First-principles data

r2SCAN predicts that ScIr2Cd in Fm-3m has a bulk modulus of 182 GPa.
r2SCAN predicts that Pb3Sn3Se2Te4 in C2/m ((010) biaxial strain, ε = +3%) has a lowest zone-centre optic mode frequency (negative when imaginary) of -50.89 cm^-1.
PBEsol gives AuCuAl2Te4 in I-42m a lowest zone-centre optic mode frequency (negative when imaginary) of 35.71 cm^-1.
r2SCAN with HSE06 band edges gives Ce on Li's site in Li8N2Se in I41md (site 4a at 0 0 0.42, in the growth that favours it most) a defect formation energy at the valence band maximum (q = -3) of 14.99 eV.
SevenNet-0 (machine-learned potential) predicts that Ta5VCN5 in P3m1 has a lowest zone-centre optic mode frequency (negative when imaginary) of 40.99 cm^-1.
HSE06 predicts that Bi2SnSe4 in R3m (remark: without spin-orbit coupling) has a calculated energy band gap of 0.0 eV.
r2SCAN predicts that RhPtIn2 in P4/mmm has an average volume of platinum atoms by Bader partitioning of 20.6 Å^3, an average volume of rhodium atoms by Bader partitioning of 18.1 Å^3 and an average volume of indium atoms by Bader partitioning of 14.8 Å^3.
r2SCAN+rVV10 predicts that Bi2GeTe4(0001) covered by hafnium ditelluride (0001) (remark: this method failed a lab check: work of separation) has an interface separation energy of 0.26 J/m^2.
G0W0@r2SCAN predicts that MnGa2S4 in I-4 (start: r²SCAN) has a r2SCAN+G0W0 band gap of 3.99 eV, a G0W0/r2SCAN lowest spin-allowed direct bandgap of 3.99 eV, an exchange splitting of the conduction band minimum from G0W0 on top of r2SCAN of 0.00 eV and a valence band edge spin splitting (G0W0 on r2SCAN) of 0.00 eV. When it is measured, the band gap is 3.47 eV (single crystal, in the basal plane, spectroscopic ellipsometry).
r2SCAN+rVV10 with HSE06 band edges predicts that a Se vacancy (VSe) in SiSe2 in I-42d has a zero-phonon line for hole capture in charge state -1 of 2.35 eV, a Franck–Condon shift for hole capture at charge -1 of 0.57 eV, a ⟨ħω⟩ (h⁺ capture, initial q = -1) of 22 meV, a lower-bound estimate of the Huang–Rhys parameter S for hole trapping in charge state -1 of 26.1, a ΔE_b (classical, nonradiative hole capture, q = -1) of 1.39 eV and a peak photon energy emitted if hole capture by the -1 charge state is radiative of 1.78 eV.
r2SCAN gives KZr2F8 in C2/m a magnitude of the Zr quadrupole coupling constant of 8.28 MHz and a position of the highest-frequency peak in the zirconium NQR spectrum of 2.28 MHz.
HSE06 predicts that C14H34CuN4O18S2 in P-1 has a calculated energy band gap of 3.8 eV.
r2SCAN+SOC gives ordered Ti2As0.5Sb0.5Bi in P2/m an electronic density of states near the Fermi level (within about 0.2 eV) of 0.679 states/eV per atom.
r2SCAN predicts that LaNi4Pd8 in I4/mmm has a calculated energy band gap of 0.0 eV.
r2SCAN gives LaMgGe in Pnma a formation enthalpy of -0.7 eV per atom.
HSE06 predicts that Mn6SbO12 in R-3 has a calculated energy band gap of 0.0 eV.
r2SCAN gives ordered ZrGe0.75Si0.25 in Pm an intensity reflection coefficient at 450 nm of 44 %, an intensity reflection coefficient at 550 nm of 46 %, an intensity reflection coefficient at 633 nm of 51 % and an intensity reflection coefficient at 650 nm of 52 %.
r2SCAN+rVV10 with HSE06 band edges predicts that Co replacing Zn (CoZn) in Cd2ZnTe3 in Cc has a full width at half maximum of the emission band at 300 K for hole capture at charge -1 of 0.22 eV.
HSE06+D3 gives Ag2InGaPo4 in I-4 a magnetic moment of 0.0 μB/atom.
r2SCAN+rVV10 gives La4IrPSe2 in P2/m a density of states at the Fermi level with spin-orbit coupling of 0.69 per eV per atom.
r2SCAN gives TiPdSn in P6_3/mmc a formation enthalpy of -0.5 eV per atom.
r2SCAN+rVV10 predicts that a-Hf0.78Ba0.22O1.78 (remark: a learned potential made the glass) has a Cahill minimum lattice thermal conductivity at 300 K of 0.73 W/(m K), a Cahill–Pohl κ_min in the high-temperature limit of 0.79 W/(m K), a longitudinal acoustic (LA) sound velocity v_LA of 4.10 km/s and a transverse sound velocity of 2.14 km/s.
r2SCAN+rVV10 predicts that lead telluride (100) covered by zinc telluride (110) has an interface separation energy of 0.251 J/m^2, a shortest interatomic distance across the interface of 2.73 Å and an interfacial dipole shift of 0.399 eV.
r2SCAN+rVV10 predicts that a-Si0.33Te0.49Se0.18 (remark: a learned potential made the glass; its conductivities tend to be high) has a Cahill minimum lattice thermal conductivity at 300 K of 0.23 W/(m K), a Cahill–Pohl κ_min in the high-temperature limit of 0.24 W/(m K), a longitudinal acoustic (LA) sound velocity v_LA of 2.17 km/s and a transverse sound velocity of 1.19 km/s.
r2SCAN predicts that Ta3CoPd2Ge3 in Amm2 has a volume per atom of 15 Å³/atom.
r2SCAN+U gives Sr3FeSn2O9 in P-3m1 a per-atom electron population of the occupied O(2p) states of 5.2 and a centroid of the occupied O 2p PDOS (E_F = 0) of -2.42 eV.
r2SCAN gives ZnV2O6 in P-1 an average volume of zinc atoms by Bader partitioning of 8.4 Å^3, an average volume of vanadium atoms by Bader partitioning of 6.9 Å^3 and an average volume of oxygen atoms by Bader partitioning of 13.0 Å^3.
r2SCAN+rVV10 gives a-SiO2–Li2O (64 mol% SiO2, 36 mol% Li2O) (remark: a learned potential made the glass) a density d of 2.33 g/cm^3.
r2SCAN predicts that NbW2 in I4/mmm has an interband ε_2 at 0.5 eV of 53, an interband ε_2 at 0.75 eV of 49, an interband ε_2 at 1 eV of 38, an interband ε_2 at 1.25 eV of 33, an interband ε_2 at 1.5 eV of 30 and an interband ε_2 at 2 eV of 23.
HSE06 gives LaMoPO in P4/nmm a calculated energy band gap of 0.0 eV.
EAM (force field) predicts that Fe3Co2Pt4Ni3 in P2/m has a volume per atom of 12 Å³/atom.
r2SCAN gives Cu2ZrSb2O4Se2 in I4/mmm a mean net atomic charge of Cu from Bader analysis of 0.37 e, a mean net atomic charge of Zr from Bader analysis of 2.69 e, a mean net atomic charge of Sb from Bader analysis of 1.76 e, a mean net atomic charge of O from Bader analysis of -1.33 e and a mean net atomic charge of Se from Bader analysis of -0.82 e.